First-principles data

Q: What does r2SCAN with HSE06 band edges give for an Al-for-Mg substitution (Al_Mg) in MgBe2S3 (Cc, no. 9) (in the growth that favours it most) (remark: further charges may be stable)?
A: The formation energy with Fermi level in mid gap is -0.58 eV.

Q: What does DFT-HSE06 give for Li4PuO5 (I4/m)?
A: The calculated least direct gap is 2.87 eV.

Task: estimate the DFT-PBEsol result for monoclinic KClO3 (P21/m).
Answer: formation energy -0.8 eV per atom
Measurements on it find a formation enthalpy of -397.7 kJ/mol (298.15 K, National Bureau of Standards evaluation of thermochemical measurements).

Task: estimate the DFT (LDA) result for YCrCo6 (P4/mmm, no. 123) (remark: doubtful).
Answer: shear modulus (Hill average) 103.2 GPa, Young's modulus (Hill average) 266.8 GPa, elastic constant C11 326.7 GPa, elastic constant C12 159.4 GPa, elastic constant C13 161.4 GPa and elastic constant C33 316.5 GPa

Q: What does r2SCAN+U give for KNaWF6 (P-31c, no. 163)?
A: The electrons per atom (filled shells, K 3p) is 6.0, the band centre from the valence band top (filled shells, K 3p) is -12.34 eV, the electrons per atom (filled shells, W 5d) is 3.3, the band centre from the valence band top (filled shells, W 5d) is -4.02 eV, the electrons per atom (filled shells, F 2p) is 5.6 and the band centre from the valence band top (filled shells, F 2p) is -4.92 eV.

Q: What does DFT-PBEsol give for LaZnAsO (R-3m, no. 166)?
A: The lowest optical phonon at the zone centre (negative if imaginary) is 53.86 cm⁻¹.

Q: What does r2SCAN+rVV10 with HSE06 band edges give for a Sb monovacancy (V_Sb) in CdAl4Sb4S (R3m, no. 160) (site 3a at 0 0 0.95, in the growth that favours it most) (remark: further charges may be stable)?
A: The formation energy with Fermi level in mid gap is 3.12 eV.

Q: What does r2SCAN+rVV10 give for GaNH2 (P3m1)?
A: The formation energy is -0.4 eV per atom.

Task: estimate the DFT-HSE06 result for Li2MgSiS4 (I-4, no. 82) (-1% biaxial strain in the (001) plane).
Answer: volume 20 Å³ per atom

Q: What does DFT-PBEsol give for CdCuAg4 (C2/m, no. 12)?
A: The lowest optical phonon at the zone centre (negative if imaginary) is 64.82 cm⁻¹.

Q: What does DFT-r2SCAN give for Pd8PtAs2 (C2/m)?
A: The nearest neighbours (Pd–As) is 2.40 Å and the nearest neighbours (Pd–Pt) is 2.68 Å.

Task: estimate the GW (G0W0 from r2SCAN) result for Ru2Si3 (Pbcn).
Answer: quasiparticle weight at valence top 0.79 and quasiparticle weight at conduction bottom 0.75